Calculations on W2Mn3B5 in Amm2, #38 with r2SCAN meta-GGA yield an energy above the lowest-energy combination of other phases of 11 meV/atom and a density of states at the Fermi level of 0.28 per eV per atom. With PBE+D3(BJ), we obtain for a sheet of W4MoS10 in Cm (1 layer) an energy of cleavage of 0.54 J/m^2. Calculations on MnFeGe2 in P21, #4 (double counting: fixed, kelvin: 600) with PBEsol+DMFT at 600 K with a fixed double counting yield a magnetic-ion contribution to the states at the poorer edge of the DMFT gap (0 if there is no gap or a wide band sets it) of 0.0 %. Calculations on fcc Pt (+2.4% biaxial strain in the (001) plane) with DFT (PBEsol) yield a V/N of 15.2 Å³/atom. When unstrained Pt (Fm-3m) is measured, the volume is 15.08 Å³/atom (diffraction). With GW (G0W0 from PBEsol), we obtain for 3R-MoS2 (at 2 GPa) a calculated energy band gap of 0.97 eV. Calculations on CaTiN2 in Pmmn, #59 with r²SCANh yield a calculated energy band gap of 1.79 eV. Calculations on ordered Cd0.75Zn0.25Se in P21, #4 (+0.5% uniaxial strain along [001]) with r2SCAN meta-GGA yield a mh* (harmonic average over directions) of 0.280 mₑ, an energy relative to the unstrained structure of 0.067 meV/atom and an applied uniaxial stress (σ > 0 for tension) of 0.245 GPa. Calculations on tetragonal PbTiO3 with G0W0 with spin-orbit coupling yield a calculated energy band gap of 3.31 eV. Calculations on C15 SmRu2 with DFT (PBE) yield an incompressibility of 160 GPa. With rigid-ion Morse (force field), we obtain for ordered Mg0.5Zn0.5O in P-6m2, #187 (+1% uniaxial strain along [1-100]) a lowest Γ-point phonon frequency excluding acoustic modes (imaginary reported as negative) of 218.5 cm⁻¹. With r2SCAN meta-GGA, we obtain for ordered Rb0.5Li0.5F in P4/nmm, #129 an E_form of -2.90 eV/atom. With r2SCAN meta-GGA, we obtain for AgAl5Se8 in P-42m, #111 a V/N of 25.0 Å³/atom. With r2SCAN meta-GGA, we obtain for CaCoNi4 in P6/mmm, #191 an E_form of -0.04 eV/atom. Calculations on Mg2AgIn in Fm-3m, #225 with r²SCAN, from the optical spectrum yield a plasma frequency of the Drude term of 7.48 eV. With r2SCAN meta-GGA, we obtain for GdMg in P4/mmm, #123 a density of 5.33 g/cm^3, an energy above the lowest-energy combination of other phases of -13 meV/atom, a cohesive energy per atom of 2.96 eV/atom and a density of states at the Fermi level of 0.72 per eV per atom. In experiments on GdMg (CsCl type, Pm-3m), the density is 5.442 g/cm³ (powder, 302 K, X-ray diffraction). Calculations on a freestanding sheet of orthorhombic PdS2 (1 layer) with rVV10 yield an energy of cleavage of 0.48 J/m^2. With r²SCAN+U, we obtain for MnPd2F6 in Pbcn, #60 a maximum local moment m_max of 4.17 μB, a magnetization of 0.00 T and a FM stabilisation energy against the most favourable competing order of -96 meV per magnetic atom. With DFT (PBE), we obtain for Ag2SrZrO4 in C2/m, #12 a calculated minimum direct band gap of 2.34 eV. Calculations on HfNCl in P3m1 with r²SCAN+rVV10 yield an E_form of -1.92 eV/atom. With EAM (force field), we obtain for hcp Al in P63/mmc, #194 a V/N of 17.0 Å³/atom. In the lab, Al (Fm-3m) shows a volume of 16.41 Å³/atom (diffraction). With r2SCAN meta-GGA, we obtain for VReGe2As2 in P21/m, #11 a density of 9.16 g/cm^3, a cohesive energy per atom of 4.49 eV/atom and a density of states at the Fermi level of 0.06 per eV per atom. With r2SCAN meta-GGA, we obtain for fcc Ir in Fm-3m (-1.5% biaxial strain in the (001) plane) an electrical resistivity at 300 K of 4.3 μΩ·cm. As measured, unstrained Ir (Fm-3m) has a resistivity of 4.71 μΩ cm (wrought metal). With r2SCAN meta-GGA, we obtain for Cr3O8 in P21/c a V/N of 13.9 Å³/atom. Calculations on ordered AlAs0.5P0.5 in R-3m, #166 with DFT (PBEsol) yield a V/N of 17.0 Å³/atom.